Calculated properties

Compound  Space group  expt.  Functional  Result
Co$_3$Mn$_4$  R$\bar{3}$, no. 148  -  r2SCAN  average formation energy E$_f$ for a vacancy set 2.49 eV
Pb$_3$SeTe$_2$  I4/mmm, no. 139  -  GW (G₀W₀@HSE06)  theoretical smallest valence-to-conduction band gap at the same k-point 0.860 eV; median optical excitation energy 2.561 eV
CuGa2AsTe2  I-4m2  -  r2SCAN+rVV10  root-mean-square displacement of tellurium along the c axis at 298 K 0.095 Å; root-mean-square displacement of tellurium perpendicular to the c axis at 298 K 0.097 Å
Ba$_2$MnO$_7$Si$_2$  P4$_2$/mnm, no. 136  -  r2SCAN+U  formation energy per atom -3.1 eV atom⁻¹
CdCu$_2$SiTe$_4$  Aem2, no. 39  -  PBEsol  electronic density of states near the Fermi level (within about 0.4 eV) 0.258 states/eV per atom
AlGaO$_3$  Pna2$_1$, no. 33  -  r2SCAN  mean Bader atomic volume of gallium 7.5 Å³; mean Bader atomic volume of aluminum 3.3 Å³; mean Bader atomic volume of oxygen 12.3 Å³
KN$_4$NaTiW  I$\bar{4}$, no. 82  -  r2SCAN-L  effective mass of electrons 1.18 m_e
double perovskite LiBa2ReO6  Fm-3m  -  r2SCAN  electron polaron coupling constant α 3.11; electron polaron binding energy 195 meV; polaronic electron mass 2.1 m_e; α$_h$ 5.17; polaron binding energy E$_p$ (holes) 335 meV; effective longitudinal optical phonon frequency 60 meV
CrMn$_3$Te$_4$  P$\bar{3}$m1, no. 164  -  r2SCAN  Mn 3d partial density of states at the Fermi level per eV per Mn atom 0.24; Cr 3d partial density of states at the Fermi level per eV per Cr atom 1.85; Te 5s partial density of states at the Fermi level per eV per Te atom 0.035; Te 5p partial density of states at the Fermi level per eV per Te atom 0.27
ScCuS2  R-3m  ScCuS2 (P3m1): band gap = 1.8 eV (optical absorption)  TASK  theoretical E$_g$ 1.9 eV
Pt$_8$Sn  I4/mmm, no. 139  -  PET-OMat-S (machine-learned potential)  lowest zone-centre optic mode frequency (negative when imaginary) 75.12 cm-1
GaMgO$_4$Sc  Imma, no. 74  -  LDA  theoretical smallest valence-to-conduction band gap at the same k-point 2.865 eV